First-principles data

r2SCAN meta-GGA run on Zn₂CrN₃ (Cmc2₁) finished: constant-volume heat capacity (Cv, 50 K) = 17.4 J/(mol K), constant-volume heat capacity (Cv, 100 K) = 47.4 J/(mol K), constant-volume heat capacity (Cv, 200 K) = 88.8 J/(mol K), constant-volume heat capacity (Cv, 298 K) = 112.2 J/(mol K), constant-volume heat capacity (Cv, 600 K) = 138.0 J/(mol K), constant-volume heat capacity (Cv, 1000 K) = 145.2 J/(mol K)
r2SCAN+rVV10 run on GaSn2Bi (R3m) finished: E_hull = 128 meV per atom, cohesive energy = 3.00 eV per atom, total density of states (TDOS) at EF = 0.43 per eV per atom, bare electronic specific heat coefficient γ = 4.08 mJ/(mol K²), density ρ = 7.81 g/cm^3, formation energy with SOC = 0.130 eV per atom
r2SCAN meta-GGA run on Mg2Au2SbAs (Pm) finished: E_hull = 30 meV per atom, cohesive energy = 3.07 eV per atom, total density of states (TDOS) at EF = 0.12 per eV per atom, bare electronic specific heat coefficient γ = 1.74 mJ/(mol K²), density ρ = 8.27 g/cm^3, formation energy with SOC = -0.473 eV per atom
PBEsol+DMFT run on Pd₉Ni₂Te (P4/mmm) finished: electronic specific heat coefficient Cel/T = 43.28 mJ/(mol K²)
PBEsol+DMFT run on LaCuO₃ (R3̄c), ε_biax = +0.5% in the (0001) plane finished: electronic specific heat coefficient Cel/T = 3.725 mJ/(mol K²)
r2SCAN meta-GGA run on Au2SbTe (R3m) finished: E_hull = 76 meV per atom, cohesive energy = 2.94 eV per atom, total density of states (TDOS) at EF = 0.37 per eV per atom, bare electronic specific heat coefficient γ = 3.52 mJ/(mol K²), density ρ = 11.16 g/cm^3, formation energy with SOC = -0.030 eV per atom
r2SCAN+U run on LiLa2FeO6 (R-3) finished: constant-volume heat capacity (Cv, 50 K) = 34 J/(mol K), constant-volume heat capacity (Cv, 100 K) = 82 J/(mol K), constant-volume heat capacity (Cv, 200 K) = 157 J/(mol K), constant-volume heat capacity (Cv, 298 K) = 196 J/(mol K), constant-volume heat capacity (Cv, 600 K) = 233 J/(mol K), constant-volume heat capacity (Cv, 1000 K) = 243 J/(mol K)
r2SCAN+U run on hübnerite (MnWO₄) finished: average atomic volume at 300 K = 11.72 Å3/atom, mass density at 300 K = 7.15 g/cm^3, bulk modulus K0 in the static approximation = 138 GPa, 0 K bulk modulus = 135 GPa, 300 K bulk modulus = 132 GPa, isobaric heat capacity at 300 K = 113.4 J/(mol K) [measured: volume = 11.53 Å³/atom (diffraction), density = 7.12 g/cm³ (huebnerite, natural mineral), bulk modulus = 131 GPa (single crystal, high-pressure single-crystal diffraction of Macavei and Schulz), heat capacity = 114.7 J/(mol K) (298.15 K, adiabatic calorimetry)]
PBEsol+DMFT run on Ru2Ga3 (I4/mmm), -0.75% uniaxial strain along [100] finished: electronic specific heat coefficient Cel/T = 4.370 mJ/(mol K²)
PBEsol+DMFT run on IrRhZnSn (F4̄3m) finished: electronic specific heat coefficient Cel/T = 5.832 mJ/(mol K²)
PBEsol+DMFT run on Sr₂CoPt₃Si₄ (P4̄m2) finished: electronic specific heat coefficient Cel/T = 22.42 mJ/(mol K²)
PBEsol+DMFT run on TaCo₂In (Fm3̄m), (110) surface, 6.4 Å thick finished: electronic specific heat coefficient Cel/T = 12.808 mJ/(mol K²)